DFT results

With r2SCAN+rVV10, we obtain for CuTaWO7 (P1) a volume of 11.8 Å³/atom.
Calculations on Na3LuCl6 (R-3) with GGA-PBEsol yield a volume of 25.6 Å³/atom.
With GGA-PBEsol, we obtain for SiC (P3m1, no. 156) (+1% axial strain in the [1-100] direction) a volume of 10.4 Å³/atom. As measured, unstrained SiC (24-layer polytype, R3m) has a volume of 10.37 Å³/atom (diffraction).
With r2SCAN+D3(BJ), we obtain for LiCa2PO (P4/mmm) a volume of 16.9 Å³/atom.